Calculated properties

formula	space group	system	method	V/N [Å^3/atom]	measured
Mg2TaN3	Cc	-	r2SCAN meta-GGA	10.4	-
Ge1 Li1 O4 Rh1	Imma	-	r2SCAN meta-GGA	10.4	-
K3NaW2O8	P-3m1	-	r2SCAN meta-GGA	17.1	K3NaW2O8 (C2/c): volume = 17.39 Å³/atom (293 K, diffraction)
rock-salt sodium bromide	Fm-3m	-0.5% biaxial strain in the (110) plane	DFT-LDA	24.5	unstrained NaBr (Fm-3m): volume = 26.64 Å³/atom (diffraction)